First-principles data

Y4C7 (P21/c), Al on C's site, site 4e at 0.3 0.65 0.24 by r2SCAN with HSE06 band edges => zero-phonon energy for electron capture at a centre of charge 0 0.85 eV, structural relaxation energy after a defect of charge 0 captures an electron 0.32 eV, mean phonon energy ħω for electron capture at q = 0 51 meV, lower bound on the HR factor for electron capture at charge 0 6.3, classical energy barrier to non-radiative electron capture by the defect in charge state 0 0.22 eV, free-to-bound emission peak (radiative electron capture, initial q = 0) 0.53 eV
hexagonal ZnAuTa$_4$C$_2$ (P$\bar{6}$m2) by r²SCAN => E$_{form}$ -0.47 eV/atom
NaNO$_3$(10$\bar{1}$1)/ZrS$_3$(001) by r2SCAN+rVV10 with HSE06 band edges => valence band step from ZrS$_3$ to NaNO$_3$ -1.11 eV, conduction band step from ZrS$_3$ to NaNO$_3$ 2.06 eV
Na3AgS2 (Ibam) by r²SCAN => root-mean-square displacement of Na along one axis at 298 K 0.142 angstrom, root-mean-square displacement of Ag along one axis at 298 K 0.174 angstrom, root-mean-square displacement of S along one axis at 298 K 0.121 angstrom
cubic Pt$_3$Li$_2$B (P4$_3$32) by r²SCAN => optical dielectric constant (real part, 633 nm) -5.9, imaginary part of the relative permittivity at 633 nm 18
orthorhombic SnAg$_2$Te$_3$ (Cmc2$_1$), holes by r2SCAN + SOC (remark: The undoped crystal's own electrons and holes change the coefficient by 10 μV/K or more up to 10¹⁸ per cm³ at 300 K, up to 10¹⁹ at 600 K and up to 10²⁰ at 900 K, and the second set's often at heavier doping and lower temperature too. Those values, of which some even have their sign reversed, hang on the gap, and on giving electrons and holes the same relaxation time. r2SCAN usually makes a gap too narrow. HSE06 gives these bands a gap of 0.38 eV) => maximum PF/τ at 300 K 4.2 ×10¹⁰ W/(m K² s), maximum PF/τ at 600 K 13 ×10¹⁰ W/(m K² s), maximum PF/τ at 900 K 23 ×10¹⁰ W/(m K² s)
cubic Rb$_2$SeCl$_6$ (Fm$\bar{3}$m) by r²SCAN => V/N 28.4 Å^3/atom; vs expt.: volume 27.59 Å³/atom (diffraction)
Sr2MnNbO6 (I4/m) by r2SCAN+U => Mn quadrupolar coupling constant C$_Q$ (absolute value) 52.5 MHz, highest nuclear quadrupole resonance frequency of manganese 15.7 MHz, Nb-site V$_{zz}$ 6.35 ×10²¹ V/m², asymmetry parameter of the electric field gradient at Nb 0.01, Nb quadrupolar coupling constant C$_Q$ (absolute value) 49.1 MHz, highest nuclear quadrupole resonance frequency of niobium 8.19 MHz